DFT results

compound & symmetry & method & result & measured \\
\hline
Be$_3$Tl$_2$S$_4$ & Ibam & DFT-HSE06 & calculated minimum direct energy gap 1.87 eV & - \\
NbNaKOF$_5$ & P4/nmm & r2SCAN+rVV10 & calculated minimum direct energy gap 5.10 eV & - \\
MoZnTeO$_6$ & P2$_1$2$_1$2 & DFT-HSE06 & calculated minimum direct energy gap 4.51 eV; mass per unit volume 5.19 g cm⁻³; formation energy with respect to competing phases 17 meV atom⁻¹ & density = 5.412 g/cm³ (orthorhombic, from X-ray cell) \\
Hg$_2$Cs$_3$Cl$_7$ & Pmm2 & DFT-HSE06 & calculated minimum direct energy gap 3.81 eV; mass per unit volume 4.32 g cm⁻³ & - \\
ZrOI2 & Immm & DFT-HSE06 & calculated minimum direct energy gap 2.01 eV & - \\
dolomite-type barium titanium borate & - & DFT-HSE06 & calculated minimum direct energy gap 4.37 eV; mass per unit volume 4.16 g cm⁻³; formation energy with respect to competing phases 1 meV atom⁻¹ & - \\
strontium zinc oxide & I$\bar{4}$2d & DFT-HSE06 & calculated minimum direct energy gap 3.59 eV; mass per unit volume 5.30 g cm⁻³; formation energy with respect to competing phases 88 meV atom⁻¹ & SrZnO2 (Pnma): band gap = 3.95 eV (nanostructure, optical absorption edge) \\
CdMg$_2$F$_6$ & R$\bar{3}$ & DFT-HSE06 & calculated minimum direct energy gap 7.03 eV & - \\
K2LiInF6 & Fm-3m & DFT-HSE06 & calculated minimum direct energy gap 7.81 eV; mass per unit volume 3.66 g cm⁻³; formation energy with respect to competing phases 4 meV atom⁻¹ & - \\
BeSiF6 & R-3 & DFT-HSE06 & calculated minimum direct energy gap 11.27 eV & - \\
TiNaCsO$_3$ & Cmcm & DFT-HSE06 & calculated minimum direct energy gap 5.23 eV & - \\
TiUO$_5$ & P2$_1$ & r2SCAN+rVV10 & calculated minimum direct energy gap 1.33 eV & - \\
LiNa$_5$O$_3$ & P$\bar{3}$m1 & DFT-HSE06 & calculated minimum direct energy gap 3.70 eV & - \\
strontium magnesium tungstate & I4/m & DFT-HSE06 & calculated minimum direct energy gap 4.50 eV & optical gap = 3.6 eV (at room temperature, from the onset of optical absorption) \\
Ga$_4$Mg$_3$S$_9$ & P$\bar{3}$m1 & DFT-HSE06 & calculated minimum direct energy gap 2.27 eV & - \\
rhombohedral arsenic(III) iodide & R$\bar{3}$ & DFT-HSE06 & calculated minimum direct energy gap 2.94 eV & - \\
TcK$_2$O$_4$ & I4/mmm & DFT-HSE06 & calculated minimum direct energy gap 1.41 eV; mass per unit volume 3.93 g cm⁻³ & - \\
AlTlCs$_2$F$_6$ & Fm$\bar{3}$m & DFT-HSE06 & calculated minimum direct energy gap 7.02 eV & - \\
tribarium tungstate & P2$_1$/c & DFT-HSE06 & calculated minimum direct energy gap 4.40 eV & - \\
Na4ScO2F3 & P63mc & DFT-HSE06 & calculated minimum direct energy gap 6.09 eV & - \\
calcite-type zinc carbonate & - & PBE0 & calculated minimum direct energy gap 7.58 eV; mass per unit volume 4.41 g cm⁻³; formation energy with respect to competing phases -93 meV atom⁻¹ & density = 4.4 g/cm³ (hexagonal, 293 K) \\
CaRb$_2$H$_4$ & I4/mmm & DFT-HSE06 & calculated minimum direct energy gap 4.43 eV & - \\
rock-salt barium telluride & - & HSEsol & calculated minimum direct energy gap 2.59 eV; mass per unit volume 5.21 g cm⁻³; formation energy with respect to competing phases -297 meV atom⁻¹ & density = 5.13 g/cm³ (298 K) \\
AlScCO & R$\bar{3}$m & DFT-HSE06 & calculated minimum direct energy gap 2.44 eV & - \\
K2Al2Sb2O7 & P-3m1 & DFT-HSE06 & calculated minimum direct energy gap 4.77 eV & - \\
Tl$_2$MgC$_2$O$_6$ & R$\bar{3}$m & DFT-HSE06 & calculated minimum direct energy gap 4.78 eV & - \\
Pd$_2$MnLiO$_6$ & C2/m & r2SCAN+U & calculated minimum direct energy gap 1.18 eV & - \\
MoSe2 & P63/mmc & HSE06+D3 & calculated minimum direct energy gap 2.06 eV; mass per unit volume 7.38 g cm⁻³; formation energy with respect to competing phases 11 meV atom⁻¹ & smallest direct gap = 1.55 eV (single crystal, 300 K, A exciton transition energy, exciton binding not added, piezoreflectance), density = 6.9 g/cm³ \\
AcRb$_3$Br$_6$ & P2$_1$/c & DFT-HSE06 & calculated minimum direct energy gap 5.73 eV & - \\
Li3PO4 & Pnma & DFT-r2SCAN & calculated minimum direct energy gap 6.70 eV & optical gap = 8.37 eV (single crystal, 78 K, optical absorption edge at K = 100 cm-1) \\
AgSr$_2$PBr$_2$ & R$\bar{3}$m & DFT-HSE06 & calculated minimum direct energy gap 1.41 eV & - \\
SbSiTe3 & R-3 & r2SCAN+rVV10 & calculated minimum direct energy gap 0.72 eV & band gap = 0.6 eV (powder, optical absorption edge) \\